## Lu(NH3)I3 (Pm)
HSE06 results
computed band-gap energy: 3.16 eV

## Janus SnSSe, 2D form, number of layers: 5
r²SCAN+D3(BJ) results
cleaving energy: 0.32 J/m2

## Na2Ti3O6 (C2/m), element: Li
r²SCAN results
max. Li insertion strain (fully filled): 4.0 %
average lithium insertion voltage: 1.06 V
gravimetric capacity when filled with Li: 92 mAh/g

## K5Na3S4 (I-42m)
HSEsol results
heat of formation: -1.14 eV atom⁻¹

## HfTaN2 (P-6m2), with the lattice vectors of HfMoN2
r²SCAN results
lowest zone-centre optic mode frequency (negative when imaginary): 117.3 cm-1
ab-plane electron-phonon resistivity at room temperature: 31.53 μΩ cm
300 K lattice-scattering resistivity along c: 16.36 μΩ cm
λ_e-ph: 0.461
electron mean free path (EMFP) at room temperature: 6.438 nm

## δ-WN(11-20) slab, film thickness 8.6 Å
r²SCAN results
WF: 4.50 eV
measured: WN (phase not stated): work function 5 eV

## Cu2SeO5 (C2/m)
PBE results
volume per atom: 13.4 Å³ per atom

## MnFePt2 (Pmmm)
r²SCAN results
mass per unit volume: 14.56 g/cm³
energy relative to competing phases: 16 meV/atom
cohesive energy: 5.35 eV atom⁻¹
density of states at the Fermi level: 0.46 per eV per atom

## HfZrNb2N4 (P-6m2)
PBEsol results
remark: without LO-TO splitting
highest-frequency Γ mode without LO–TO splitting: 648 cm-1

## MnPdC (R3m)
r²SCAN results
computed band-gap energy: 0.00 eV

## Sr2Zn2Br (P6_3/mmc)
PBEsol results
ρ(300 K): 31.2 μΩ cm

## TlAg3Te2 (Pm)
PBE results
net magnetic moment μ: 0.00 Bohr magnetons per atom

## δ-AuSn (P63/mmc), at 2 GPa
PBEsol+D3(BJ) results
computed band-gap energy: 0.00 eV
measured: AuSn (B8_1, P63/mmc) at ambient pressure: band gap 0 eV (a metal, no gap)

## RbMgPO4 (Pna21)
r²SCAN+rVV10 results
heat of formation: -2.75 eV atom⁻¹

## CdVF4 (P2_1/c)
r²SCAN+U results
mass per unit volume: 4.83 g/cm³
energy relative to competing phases: 32 meV/atom

## InCl (Fm-3m)
WC results
volume per atom: 30.7 Å³ per atom
measured: InCl (P213): volume 29.56 Å³/atom (diffraction)

## Y7ScIn4N12 (I4/mmm)
r²SCAN+rVV10 results
electron band mass: 0.13 m₀

## GeOF2 (P2_1/c)
HSE06 results
computed band-gap energy: 5.40 eV

## CdFe2S4 (Pc)
r²SCAN results
mass per unit volume: 3.70 g/cm³
cohesive energy: 3.76 eV atom⁻¹

## Li2CoO2 (P-3m1)
r²SCAN results
mass per unit volume: 4.11 g/cm³
energy relative to competing phases: 104 meV/atom
cohesive energy: 4.33 eV atom⁻¹

## BiOF (Pnma)
HSE06 results
computed E_g^dir: 4.66 eV
measured: BiOF (matlockite (PbFCl) type, P4/nmm): band gap 3.6 eV

## K2SnO3 (Pnma)
HSE06 results
computed band-gap energy: 3.94 eV

## Hg3(BF4)F (C2)
optB86b-vdW results
volume per atom: 21.4 Å³ per atom

## RbCo2TeO6 (Ama2)
r²SCAN+rVV10 results
mass per unit volume: 4.67 g/cm³
cohesive energy: 4.44 eV atom⁻¹